Simulation summary

At the HSE level, trigonal Mg3ZnTa2O9 (P3c1) shows a computed minimum direct band gap of 5.45 eV.

At the r2SCAN+U level, rhombohedral potassium manganese chloride (KMnCl3) (R-3c) shows a computed minimum direct band gap of 4.84 eV.

According to HSE06+D3, monoclinic Hg5S3 (C2) has a computed minimum direct band gap of 1.70 eV, a computed Eg^SOC of 0.85 eV, a calculated density of 9.56 g cm⁻³ and a ΔE vs. competing phases of 48 meV per atom.

At the r2SCANh level, α-sodium manganese dioxide (C2/m) shows a computed minimum direct band gap of 3.17 eV and a calculated density of 4.29 g cm⁻³. In experiments on NaMnO2 (β, Pmmn), the density is 4.2 g/cm³.

According to HSE, orthorhombic CsLuCdTe3 (Cmcm) has a computed minimum direct band gap of 2.30 eV.

At the HSE level, cubic TlBaLaWO6 (F-43m) shows a computed minimum direct band gap of 3.83 eV.

According to HSE, orthorhombic aluminum oxybromide (AlOBr) (Pmmn) has a computed minimum direct band gap of 5.79 eV.

At the HSE level, tetragonal Ba(N3)I (P4/nmm) shows a computed minimum direct band gap of 4.97 eV.

According to HSE, beta-NaFeO2-type zinc germanium nitride has a computed minimum direct band gap of 3.30 eV. As measured, it has a band gap of 3.42 eV (powder).

At the HSE level, orthorhombic BaCa4Sb4 (Cmce) shows a computed minimum direct band gap of 0.93 eV.

According to HSE, rhombohedral Na4BeAs2 (R-3m) has a computed minimum direct band gap of 1.44 eV.

According to HSE, hexagonal RbLiBeF4 (P6_3) has a computed minimum direct band gap of 9.24 eV.

At the r2SCAN+U level, monoclinic Na2CrH2F8 (C2/m) shows a computed minimum direct band gap of 1.39 eV.

According to HSE, KH2AsO4 (Fdd2) has a computed minimum direct band gap of 6.06 eV, a calculated density of 2.77 g cm⁻³ and a ΔE vs. competing phases of -30 meV per atom. In experiments on KH2AsO4 (I-42d), the density is 2.87 g/cm³ (single crystal).

At the HSE level, tetragonal Tl4SnS3 (I4cm) shows a computed minimum direct band gap of 1.10 eV.

According to HSE, monoclinic Ba2Bi2O2Te3 (C2/m) has a computed minimum direct band gap of 1.75 eV.

At the r2SCANh level, K2Na(NO3)3 (P31) shows a computed minimum direct band gap of 4.70 eV, a calculated density of 2.25 g cm⁻³ and a ΔE vs. competing phases of 16 meV per atom.

According to r²SCAN, triclinic Ba3MoB2O9 (P1) has a computed minimum direct band gap of 3.32 eV.

At the GGA-PBE level, tetragonal LiAuS (P4_2/ncm) shows a computed minimum direct band gap of 1.64 eV.

At the HSE level, cubic K2LiTlCl6 (Fm-3m) shows a computed minimum direct band gap of 2.96 eV.

According to r²SCAN, EuBO3 (P21) has a computed minimum direct band gap of 0.40 eV.

At the HSE level, Zn2BeTe3 (Cc) shows a computed minimum direct band gap of 2.82 eV, a calculated density of 5.44 g cm⁻³ and a ΔE vs. competing phases of 12 meV per atom.

At the HSE level, cubic Li2BaPbF6 (Fm-3m) shows a computed minimum direct band gap of 6.65 eV.

According to HSE, orthorhombic PbLuAuSe3 (Cmcm) has a computed minimum direct band gap of 1.86 eV.

At the r²SCAN level, Sr2YRuO6 (P1) shows a computed minimum direct band gap of 1.33 eV.

At the HSE level, rhombohedral cesium tin chloride (CsSnCl3) (R3c) shows a computed minimum direct band gap of 3.46 eV. As measured, CsSnCl3 (cubic perovskite, Pm-3m) has a band gap of 2.83 eV (powder, 300 K, UV-visible diffuse reflectance).

According to r2SCAN+rVV10, (Se7S)(SCl2)(SeCl2) (P1) has a computed minimum direct band gap of 1.64 eV.

According to HSE, monoclinic Ho4Sc2O9 (C2/m) (remark: 4f levels left out) has a computed minimum direct band gap of 5.56 eV.

According to HSE, monoclinic K3NaAu2P2 (P2_1/m) has a computed minimum direct band gap of 1.34 eV.

At the HSE level, monoclinic ThTa2O4N2 (C2/m) shows a computed minimum direct band gap of 4.07 eV.

At the HSE level, cubic Tl3TaS4 (I-43m) shows a computed minimum direct band gap of 3.27 eV. When Tl3TaS4 (I-43m) is measured, the optical gap is 2.6 eV (optical transmittance edge).

According to HSE, CsCO2N4 (P-1) has a computed minimum direct band gap of 2.69 eV.